Compound & Space group & Functional & Result & experiment \\
\hline
LaRu2Sn2 & I4/mmm & r2SCAN & distance to the convex hull 65 meV per atom; cohesive energy E$_c$ 5.02 eV atom⁻¹; total DOS at the Fermi energy 0.47 per eV per atom; bare Sommerfeld coefficient 5.50 mJ/(mol K²); density 8.61 g/cm3; heat of formation with spin-orbit effects included -0.413 eV atom⁻¹ & - \\
LaMg2Zn2Sn2 & R-3m & r2SCAN & distance to the convex hull 119 meV per atom; cohesive energy E$_c$ 2.74 eV atom⁻¹; total DOS at the Fermi energy 0.26 per eV per atom; bare Sommerfeld coefficient 4.27 mJ/(mol K²); density 5.76 g/cm3; heat of formation with spin-orbit effects included -0.337 eV atom⁻¹ & - \\
MgNa$_3$F$_6$ & R$\bar{3}$ & r2SCAN & distance to the convex hull 88 meV per atom; cohesive energy E$_c$ 3.88 eV atom⁻¹; total DOS at the Fermi energy 1.00 per eV per atom; bare Sommerfeld coefficient 23.6 mJ/(mol K²); density 2.57 g/cm3 & - \\
RuTe2 & C2/m & r2SCAN+rVV10 & distance to the convex hull 147 meV per atom; cohesive energy E$_c$ 4.17 eV atom⁻¹; total DOS at the Fermi energy 0.26 per eV per atom; bare Sommerfeld coefficient 1.80 mJ/(mol K²); density 7.96 g/cm3; heat of formation with spin-orbit effects included -0.260 eV atom⁻¹ & RuTe2 (Pa-3): formation enthalpy -121.1 kJ/mol, or -0.4184 eV/atom (powder, 298.15 K, Knudsen effusion mass spectrometry at 860-1030 K); RuTe2 (pyrite, Pa-3): density 9.066 g/cm³ \\
Mg$_3$Ca$_7$ & C2/m & r2SCAN & distance to the convex hull 39 meV per atom; cohesive energy E$_c$ 1.99 eV atom⁻¹; total DOS at the Fermi energy 1.15 per eV per atom; bare Sommerfeld coefficient 27.0 mJ/(mol K²); density 1.63 g/cm3 & Mg3Ca7 (amorphous): density 1.45 g/cm³ (metallic glass) \\
Ag$_2$Cu$_2$Pd$_5$ & P$\bar{1}$ & r2SCAN & distance to the convex hull 44 meV per atom; cohesive energy E$_c$ 3.83 eV atom⁻¹; total DOS at the Fermi energy 0.60 per eV per atom; bare Sommerfeld coefficient 12.78 mJ/(mol K²); density 10.96 g/cm3 & - \\
CuZr$_2$C & Cmcm & r2SCAN & distance to the convex hull 46 meV per atom; cohesive energy E$_c$ 6.30 eV atom⁻¹; total DOS at the Fermi energy 0.60 per eV per atom; bare Sommerfeld coefficient 5.68 mJ/(mol K²); density 6.88 g/cm3 & - \\
Ga$_2$Ni$_3$Zr & P6$_3$/mmc & r2SCAN & distance to the convex hull 1 meV per atom; cohesive energy E$_c$ 4.76 eV atom⁻¹; total DOS at the Fermi energy 0.52 per eV per atom; bare Sommerfeld coefficient 7.38 mJ/(mol K²); density 8.30 g/cm3 & - \\
SnGa$_6$AgCa$_2$ & P$\bar{4}$m2 & r2SCAN & distance to the convex hull 28 meV per atom; cohesive energy E$_c$ 3.11 eV atom⁻¹; total DOS at the Fermi energy 0.21 per eV per atom; bare Sommerfeld coefficient 5.0 mJ/(mol K²); density 5.79 g/cm3; heat of formation with spin-orbit effects included -0.376 eV atom⁻¹ & - \\
Zn$_6$Ag$_6$Sr & Immm & r2SCAN & distance to the convex hull 15 meV per atom; cohesive energy E$_c$ 2.28 eV atom⁻¹; total DOS at the Fermi energy 0.32 per eV per atom; bare Sommerfeld coefficient 9.8 mJ/(mol K²); density 8.37 g/cm3 & - \\
L12 PbPd$_3$ & - & r2SCAN & distance to the convex hull 0.0 meV per atom; cohesive energy E$_c$ 4.10 eV atom⁻¹; total DOS at the Fermi energy 0.17 per eV per atom; bare Sommerfeld coefficient 1.64 mJ/(mol K²); density 12.96 g/cm3; heat of formation with spin-orbit effects included -0.293 eV atom⁻¹ & density 13.32 g/cm³ (zvyagintsevite), formation enthalpy -118 kJ/mol, or -0.307 eV per atom (by direct synthesis calorimetry) \\
ZnAuAg$_4$ & Amm2 & r2SCAN & distance to the convex hull 53 meV per atom; cohesive energy E$_c$ 2.76 eV atom⁻¹; total DOS at the Fermi energy 0.28 per eV per atom; bare Sommerfeld coefficient 3.96 mJ/(mol K²); density 11.41 g/cm3; heat of formation with spin-orbit effects included -0.031 eV atom⁻¹ & - \\
Pt$_7$Pd$_2$La$_3$ & R$\bar{3}$m & r2SCAN & distance to the convex hull 0.0 meV per atom; cohesive energy E$_c$ 5.98 eV atom⁻¹; total DOS at the Fermi energy 0.69 per eV per atom; bare Sommerfeld coefficient 19.6 mJ/(mol K²); density 14.31 g/cm3; heat of formation with spin-orbit effects included -0.979 eV atom⁻¹ & - \\
Sn$_3$CoY & Cmmm & r2SCAN & distance to the convex hull 61 meV per atom; cohesive energy E$_c$ 4.05 eV atom⁻¹; total DOS at the Fermi energy 0.55 per eV per atom; bare Sommerfeld coefficient 6.50 mJ/(mol K²); density 7.26 g/cm3; heat of formation with spin-orbit effects included -0.324 eV atom⁻¹ & - \\
Pt$_4$SrBa$_2$Sb$_3$ & P$\bar{4}$m2 & r2SCAN+rVV10 & distance to the convex hull 101 meV per atom; cohesive energy E$_c$ 4.83 eV atom⁻¹; total DOS at the Fermi energy 0.42 per eV per atom; bare Sommerfeld coefficient 9.9 mJ/(mol K²); density 9.97 g/cm3; heat of formation with spin-orbit effects included -0.865 eV atom⁻¹ & - \\
AlNiTi & P$\bar{6}$2m & r2SCAN & distance to the convex hull 0.0 meV per atom; cohesive energy E$_c$ 4.89 eV atom⁻¹; total DOS at the Fermi energy 0.53 per eV per atom; bare Sommerfeld coefficient 3.72 mJ/(mol K²); density 5.33 g/cm3 & - \\
PdFeLa$_2$N & P4/mmm & r2SCAN & distance to the convex hull 101 meV per atom; cohesive energy E$_c$ 5.13 eV atom⁻¹; total DOS at the Fermi energy 0.66 per eV per atom; bare Sommerfeld coefficient 7.80 mJ/(mol K²); density 7.44 g/cm3 & - \\
Zr2PtBe2 & P4/mbm & r2SCAN & distance to the convex hull 0.0 meV per atom; cohesive energy E$_c$ 5.58 eV atom⁻¹; total DOS at the Fermi energy 0.61 per eV per atom; bare Sommerfeld coefficient 7.20 mJ/(mol K²); density 8.69 g/cm3; heat of formation with spin-orbit effects included -0.656 eV atom⁻¹ & - \\
LaZn3In & Cmme & r2SCAN & distance to the convex hull 1 meV per atom; cohesive energy E$_c$ 2.59 eV atom⁻¹; total DOS at the Fermi energy 0.42 per eV per atom; bare Sommerfeld coefficient 4.90 mJ/(mol K²); density 7.12 g/cm3 & - \\
SnGa$_2$Pt$_8$ & C2/m & r2SCAN & distance to the convex hull 84 meV per atom; cohesive energy E$_c$ 5.34 eV atom⁻¹; total DOS at the Fermi energy 0.47 per eV per atom; bare Sommerfeld coefficient 12.2 mJ/(mol K²); density 17.47 g/cm3; heat of formation with spin-orbit effects included -0.354 eV atom⁻¹ & - \\
Cs2KCu2Br6 & C2/m & r2SCAN+rVV10 & distance to the convex hull 51 meV per atom; cohesive energy E$_c$ 3.05 eV atom⁻¹; total DOS at the Fermi energy 0.43 per eV per atom; bare Sommerfeld coefficient 11.2 mJ/(mol K²); density 3.86 g/cm3 & - \\
Mg$_2$Na$_2$F$_7$ & Fd$\bar{3}$m & r2SCAN & distance to the convex hull 88 meV per atom; cohesive energy E$_c$ 4.18 eV atom⁻¹; total DOS at the Fermi energy 1.08 per eV per atom; bare Sommerfeld coefficient 27.9 mJ/(mol K²); density 2.80 g/cm3 & - \\
Ga$_2$MoHf & Pnma & r2SCAN & distance to the convex hull 68 meV per atom; cohesive energy E$_c$ 4.79 eV atom⁻¹; total DOS at the Fermi energy 0.39 per eV per atom; bare Sommerfeld coefficient 3.72 mJ/(mol K²); density 10.31 g/cm3; heat of formation with spin-orbit effects included -0.371 eV atom⁻¹ & - \\
Cu$_8$Ti & I4/mmm & r2SCAN & distance to the convex hull 78 meV per atom; cohesive energy E$_c$ 3.95 eV atom⁻¹; total DOS at the Fermi energy 0.73 per eV per atom; bare Sommerfeld coefficient 15.39 mJ/(mol K²); density 8.52 g/cm3 & - \\